Computed values

Li<sub>2</sub>TiTeO<sub>6</sub> [Pnn2, No. 34] by DD-r²SCANH with spin-orbit coupling -> theoretical band gap 5.2 eV; vs experiment: band gap = 3.67 eV
Ge<sub>3</sub>Te<sub>2</sub>Se [P3m1, No. 156] by r²SCAN+rVV10 and r²SCAN -> Raman shift Δν̃ of the most intense peak 95 cm^-1, percentage of the total Raman spectral area in the strongest line 81, Raman scattering efficiency S of the strongest mode 2.4e+06 ×10⁻⁹ per cm per sr, total Raman scattering efficiency 2.9e+06 ×10⁻⁹ per cm per sr, mean ε<sub>∞</sub> 33.54
Li<sub>2</sub>SnTeO<sub>6</sub> [Pnn2, No. 34] by DFT-HSE06 -> theoretical band gap 4.2 eV; vs experiment: band gap = 4.0 eV
Nb<sub>5</sub>Sb<sub>4</sub> [I4/m, No. 87] by PBEsol + SOC -> free-carrier plasma frequency 2.7 eV, rms Fermi velocity √⟨v_F²⟩ 0.33 ×10⁶ m/s, sum of the spin-up and spin-down DOS at the Fermi energy 0.51 per eV per atom, electron–phonon mass-enhancement parameter λ 0.30, electron-phonon coupling parameter for transport 0.31, phonon energy at which the cumulative transport electron-phonon coupling reaches half its total 18 meV
NbW<sub>2</sub> [P-3m1, No. 164] by DFT-r2SCAN -> width of the energy range where the principal components of Re ε differ in sign 0.00 eV, ⟨ε<sub>2</sub>^inter⟩ (800–2500 nm) 31
YF3 [P63/m], Hf on Y's site by r²SCAN with HSE06 band edges -> unpaired-spin count for q = +1 0.00, unpaired-spin count for q = 0 1, unpaired-spin count for q = -1 0.00, unpaired-spin count for q = -2 1, unpaired-spin count for q = -3 0.00
Fm-3m NaF(100) on Fm-3m MgS(100) by r²SCAN+rVV10 -> work of separation (WoS) 0.318 J/m^2, shortest interatomic distance across the interface 2.08 Å, interface dipole (ID) -2.17 eV
Pb<sub>2</sub>Ti<sub>3</sub>O<sub>8</sub> [C2/m, No. 12], holes by r²SCAN + SOC -> Seebeck coefficient (1e+18 cm⁻³ doping, 600 K) 556 μV K⁻¹, Seebeck coefficient (1e+19 cm⁻³ doping, 600 K) 359 μV K⁻¹, Seebeck coefficient (1e+20 cm⁻³ doping, 600 K) 175 μV K⁻¹, Seebeck coefficient (1e+21 cm⁻³ doping, 600 K) 53 μV K⁻¹
MgSnCl<sub>6</sub> [P312, No. 149] by MACE-MPA-0 (machine-learned potential) -> bulk elastic modulus 28 GPa
Na<sub>2</sub>LiGdI<sub>6</sub> [C2, No. 5] by r²SCAN+rVV10 -> E<sub>hull</sub> 8 meV per atom, cohesive energy (E<sub>coh</sub>) 3.18 eV per atom, theoretical density 4.44 g cm⁻³, ΔH<sub>f</sub> (incl. SOC) -1.476 eV per atom
Sc4AuGaC2 [P-6m2] by DFT-r2SCAN -> Im ε<sub>inter</sub> at ħω = 3 eV 7.7, Im ε<sub>inter</sub> at ħω = 5 eV 6.2
beta′-CuZn by HSE06+D3 -> G<sub>iso</sub> 49.1 GPa, Young's modulus of a randomly oriented polycrystal 132 GPa, aggregate Poisson's ratio 0.340, elastic modulus C<sub>11</sub> 153 GPa, elastic modulus C<sub>12</sub> 129 GPa, elastic modulus C<sub>13</sub> 129 GPa; vs experiment: shear modulus = 36.9 GPa (298 K, Hill average of single-crystal elastic constants, ultrasonic), Poisson's ratio = 0.356 (298 K, adiabatic, Hill average of single-crystal elastic constants, ultrasonic), C11 = 129.1 GPa (experiment), C12 = 110 GPa (B2, single crystal, 298 K); CuZn (bcc): Young's modulus = 98.067 GPa (polycrystal)
C<sub>18</sub>H<sub>20</sub>N<sub>2</sub> [P2<sub>1</sub>/c, No. 14] by r²SCAN+rVV10 -> hole mass 10° off the ab-plane normal 3.3 m_e, m<sub>h</sub>* along b 3.8 m_e, hole effective mass at 10° from the a axis 14 m_e
LiU<sub>3</sub>O<sub>8</sub> [Amm2, No. 38], at T = 600 K by r²SCAN+U -> phonon thermal conductivity along the a axis 5.0 W m⁻¹ K⁻¹, lattice thermal conductivity along the b axis 2.0 W m⁻¹ K⁻¹, κ<sub>L</sub>,c 2.2 W m⁻¹ K⁻¹
Gd2CoZnAs2O2 [P-4m2] by DFT-r2SCAN -> effective mass of electrons 0.92 m_e
HgFeRh<sub>4</sub>Al<sub>2</sub> [P4/mmm, No. 123] by DFT-HSE06 -> E<sub>f</sub> -0.8 eV per atom
V<sub>4</sub>WMn [P2/m, No. 10] by DFT-r2SCAN -> Mn-projected spin moment magnitude from a calculation with spin-orbit coupling 2.47 Bohr magnetons
Ba<sub>2</sub>Cu<sub>2</sub>CrF<sub>12</sub> [P-1, No. 2] by r²SCAN+U -> average Bader volume per Ba atom 23.5 Å³, average Bader volume per Cu atom 8.6 Å³, average Bader volume per Cr atom 6.4 Å³, average Bader volume per F atom 13.0 Å³
Ca2TiSnO6 [Fm-3m] by MACE-MPA-0 (machine-learned potential) -> E<sub>f</sub> -2.7 eV per atom
Sr<sub>3</sub>MgRh<sub>2</sub>O<sub>9</sub> [P-3m1, No. 164] by DFT-r2SCAN -> V<sub>zz</sub> at the Mg nucleus -0.02 ×10²¹ V/m², V<sub>zz</sub> at the Rh nucleus -0.98 ×10²¹ V/m², η<sub>Q</sub>(Rh) 0.00
NpOCl<sub>4</sub> [I4/m, No. 87] by r²SCAN+rVV10 -> Np-projected mean phonon frequency 144 cm^-1, O-projected mean phonon frequency 322 cm^-1, Cl-projected mean phonon frequency 163 cm^-1
U2RuGa8 [P4/mmm], +0.8% uniaxial strain along [001] by DFT-HSE06 (remark: not the ground state; doubtful) -> largest atomic spin magnetic moment 2.360 Bohr magnetons, strain energy E<sub>s</sub> 0.531 meV per atom, longitudinal stress in uniaxial tension (+) or compression (−) 1.192 GPa
GaAlCr2O6 [R3], at 600 K by r²SCAN+U -> third- to second-order force ratio F<sub>3</sub>/F<sub>2</sub> in percent at classical thermal displacements 17, 4ph percentage of the scattering rate of heat-carrying modes 6, percentage of κ<sub>lat</sub> carried by phonon coherences 7
Hg<sub>3</sub>TeS<sub>2</sub> [Cc, No. 9] by DFT-HSE06 -> theoretical direct gap E<sub>g</sub>^dir 0.12 eV, bandgap calculated with spin–orbit coupling (SOC) 0.00 eV
Y<sub>2</sub>Ni<sub>3</sub>GaGe<sub>4</sub> [P-4m2, No. 115] by DFT-r2SCAN -> C<sub>11</sub> 185 GPa, C<sub>12</sub> 62.9 GPa, C<sub>13</sub> 105 GPa, C<sub>33</sub> 169 GPa, C<sub>66</sub> 49.1 GPa
LaNi<sub>2</sub>Cu<sub>10</sub> [Fmmm, No. 69] by DFT-r2SCAN -> density of states at the Fermi energy 0.51 per eV per atom
In2SnO5 [Pnma], at 300 K by DFT-r2SCAN -> lattice thermal conductivity κ<sub>L</sub> 2.3 W m⁻¹ K⁻¹, k<sub>L</sub> (no isotope scattering) 2.3 W m⁻¹ K⁻¹, polycrystalline lattice thermal conductivity (100 nm grain size) 1.8 W m⁻¹ K⁻¹, lattice thermal diffusivity 0.87 mm²/s, C<sub>V</sub> 2.60 MJ/(m³ K), anharmonic phonon linewidth as a percentage of phonon frequency (weighted by heat capacity) 7.7
beta-silicon nitride, defect pair of a N vacancy and substitutional C on the Si site by DFT-HSE06 (remark: C_Si–v_N(-3) can rearrange into a lower defect; C_Si–v_N can rearrange into a lower defect; shallow levels aren't counted) -> lowest stable charge state -3 e
Ti (0001)/LiYF<sub>4</sub> (101) (scheelite structure) stack by r²SCAN+rVV10 with HSE06 band edges -> electron Schottky barrier 3.12 eV
BeInGeN3 [Cc] by DFT-r2SCAN -> E<sub>f</sub> -0.5 eV per atom
NaLaIn2Cl6 [R3] by r²SCAN+rVV10 -> electron DOS mass m<sub>de</sub> 13 m_e, effective density of states for electrons at T = 300 K 1.2e+21 per cm³, gap to the next-higher conduction band 0.01 eV, effective hole mass 3.8 m_e, hole density-of-states effective mass 9.0 m_e, valence band effective density of states N<sub>v</sub> at 300 K 6.7e+20 per cm³
AgPbF<sub>3</sub> [Pnma, No. 62], (0 0 1)-oriented surface by r²SCAN+rVV10 (remark: perhaps lowered by a distortion) -> surface energy per unit area 0.3 J/m^2